DFT results

| Compound | Space group | Case | Theory | V/N [Å³ per atom] | expt. |
|---|---|---|---|---|---|
| CuZnO2 | Pmmn | - | GGA-PBEsol | 9 | - |
| Zn2Ni6C | Fm-3m, cubic | - | GGA-PBEsol | 10 | - |
| Cu2SrGeS4 | P3221, trigonal | - | r²SCAN | 21 | Cu2SrGeS4 (P32): volume = 20.81 Å³/atom (diffraction) |
| BN | P-6m2, hexagonal | -3% [1-100] uniaxial strain | rev-vdW-DF2 | 9 | unstrained BN (F-43m): volume = 5.91 Å³/atom (diffraction) |
| MoNi5 | P-62m | - | r²SCAN | 11 | - |
| WIn2O4 | P-3m1, trigonal | - | r2SCAN+U | 19 | - |
| PtIrGe2 | P21/m, monoclinic | - | r²SCAN | 16 | - |
| BiCu2AgF8 | I-4, tetragonal | - | r²SCAN | 13 | - |
| TaRhPtCu | F-43m | - | PET-OMat-S (machine-learned potential) | 15 | - |
| In5Pd4Ce2 | P21/m, monoclinic | - | r²SCAN | 21 | - |
| MgAuTa2 | P4/mmm, tetragonal | - | OFR2 | 18 | - |
| CuIn5 | P4/mmm | -3% biaxial strain in the (100) plane | vdW-DF3-opt1 | 22 | - |
| PbSrK2O4 | P2/m, monoclinic | - | r²SCAN | 17 | - |
| Ca2BrCl3 | C2/m, monoclinic | - | r2SCAN+rVV10 | 28 | - |
| Pb4S3Te | R3m, rhombohedral | - | r²SCAN | 34 | - |
| Al4CuPdY2 | Amm2, orthorhombic | - | r²SCAN | 19 | - |